DFT results

DFT (r2SCAN) predicts that wolframite-type GaTaO₄ has an E_form of -2.69 eV atom⁻¹.
hybrid DFT (HSE06) predicts that BaZn₂BiP (Pnma) has a calculated direct gap E_g^dir of 0.14 eV.
Experimentally, RbH (Fm-3m) has a volume of 27.50 Å³/atom (diffraction). PET-OMAD-S (machine-learned potential) gives rock-salt RbH (Fm3̄m) a mean atomic volume of 26.1 Å³/atom.
GFN1-xTB (tight binding) predicts that B3N2P (I-4m2) (+1% biaxial strain in the (100) plane) has a mean atomic volume of 7.9 Å³/atom.
DFT-PBE predicts that PrInTe₂ (R3̄m) has a density of 5.80 g/cc, an energy relative to competing phases of 8 meV per atom and a DOS at E_F of 0.01 per eV per atom.
SevenNet-l3i5 (machine-learned potential) predicts that La₃AgSiS₇ (P6₃) (-1% biaxial strain in the (0001) plane) has an energy difference ΔE with respect to the unstrained lattice of 1.368 meV per atom and an avg. in-plane stress (+ = tension) of -0.946 GPa.
DFT-PBEsol gives CoPdB (Ima2) a mean atomic volume of 10.0 Å³/atom.
r2SCAN+rVV10 predicts that BaPb₂Sb (P4/mmm) has an E_form of -0.53 eV atom⁻¹.